Simulation summary

| Compound | Space group | Case | Method | Remark | Result | lab value |
|---|---|---|---|---|---|---|
| Yb5Si4 | Pnma | - | DFT (r2SCAN) | - | Yb spin moment magnitude (with SOC) 0.24 Bohr magnetons; total spin mag. moment incl. SO coupling 1.29 μB per formula unit | - |
| CdInAlTe4 | I-4 | temperature: 900, bands: hse06, doping: 19 | Boltzmann transport at a constant relaxation time (r2SCAN's bands fitted to HSE06's, with spin-orbit coupling) | - | CRTA Seebeck coefficient α at 900 K for 10¹⁹ cm⁻³ electron doping -435 μV K⁻¹; conductivity mass of electrons (n = 10¹⁹ cm⁻³, T = 900 K) 0.57 m_e; Nv*K* for 10¹⁹ electrons/cm³ at T = 900 K 2.3; power factor S²σ at optimal electron doping at 900 K for a relaxation time of 10 fs 41.0 μW/(cm K²); n-type PF_max (best axis, 900 K, τ = 10 fs) 58.5 μW/(cm K²); ratio of the maximum n-type power factor along the best axis to the worst-axis power factor at the same carrier concentration and 900 K 8.4 | - |
| ZrGeTe4 | Cmc21 | - | hybrid DFT (HSE06) | - | computed smallest direct band-gap energy Eg,dir 0.86 eV; computed band gap including spin-orbit coupling 0.63 eV; computed lowest direct bandgap including spin-orbit interaction 0.74 eV | band gap = 0.5 eV (photoresponse onset) |
| CdS2O3·2H2O | P21/c | (102) surface | r2SCAN+rVV10 | - | surface energy per unit area 0.33 J/m² | - |
| Cr3Sn | Pm-3n | - | SevenNet-0 (machine-learned potential) | without LO-TO splitting | ω_max(Γ) 289 cm^-1 | - |
| BeGa2Te4 | I-4 | ε_biax = +2% in the (001) plane, all other strains zero | DFT (LDA) | - | computed VBM–CBM gap 0.94 eV | - |
| Cr2P5O15 | P2/c | - | r2SCAN+U | - | nearest-neighbour P–O distance 1.48 Å; nearest-neighbour Cr–O distance 1.96 Å | - |
| YPt2Ga2 | P4/nmm | - | DFT (r2SCAN) | - | mass per unit volume 11.25 g/cm³; average nearest-neighbour interatomic distance 2.613 Å; lattice parameter a 4.124 Å; lattice parameter c 10.74 Å; average distance between Y and its 16 nearest neighbours 3.273 Å | - |
| Al2C3N6 | R-3c | - | DFT-PBEsol | - | lowest zone-center optical phonon frequency (negative if imaginary) 82.19 cm^-1; average ε∞ 3.855; directionally averaged long-wavelength refractive index 1.963; optical birefringence (extraordinary minus ordinary) 0.606 | - |
| interface between Cu(111) and orthorhombic perovskite-type LaGaO3(010) | - | - | r2SCAN+rVV10 with HSE06 band edges | - | Schottky barrier to the conduction band 2.76 eV | - |
| Hf4NbN5 | I4/m | - | DFT (r2SCAN) | - | Hf-5d N(EF) per eV per Hf atom 0.28; Nb-4d N(EF) per eV per Nb atom 0.63; N-2p N(EF) per eV per N atom 0.075 | - |
| Na5Dy4Si4O16F | I-4 | at 300 K | DFT (r2SCAN) | - | median group velocity vg of the heat carriers 2.9 km s⁻¹ | - |